Computed values

- MnCo (Pmma), -0.5% biaxial strain in the (001) plane: MEAM (force field) (remark: without LO-TO splitting) ω_max(Γ) 259 cm^-1
- HfVF6 (Fm-3m): r2SCAN+U (remark: has imaginary modes; without LO-TO splitting) ω_max(Γ) 659 cm^-1
- Ti2Ge (P6_3/mmc): PET-OMat-S (machine-learned potential) (remark: without LO-TO splitting) ω_max(Γ) 297 cm^-1
- CrWO3 (R-3c): PET-OMat-S (machine-learned potential) (remark: without LO-TO splitting) ω_max(Γ) 637 cm^-1
- Ti2NbAl5 (Pmmm): PET-OMAD-S (machine-learned potential) (remark: without LO-TO splitting) ω_max(Γ) 354 cm^-1
- Hf2NbRh6Zn3 (Immm): DFT (PBEsol) (remark: without LO-TO splitting) ω_max(Γ) 223 cm^-1
- Ag3Sn2Si3P6 (I-43m): r2SCAN meta-GGA (remark: without LO-TO splitting) ω_max(Γ) 473 cm^-1
- MgZnSn2As4 (I-4): vdW-DF2 (remark: without LO-TO splitting) ω_max(Γ) 274 cm^-1
- Na2SrO2 (P-3m1): DFT (PBEsol) (remark: without LO-TO splitting) ω_max(Γ) 391 cm^-1
- MgYRh2Ge2 (P-3m1): DFT (PBEsol) (remark: without LO-TO splitting) ω_max(Γ) 336 cm^-1
- HfSi5N8 (I-4): PET-OMAD-S (machine-learned potential) (remark: without LO-TO splitting) ω_max(Γ) 949 cm^-1
- BIBO (BiBO): r2SCAN meta-GGA (remark: without LO-TO splitting) ω_max(Γ) 1476 cm^-1; vs lab value: highest zone-centre phonon 1484 cm⁻¹ (single crystal, 300 K, polarized infrared reflectivity)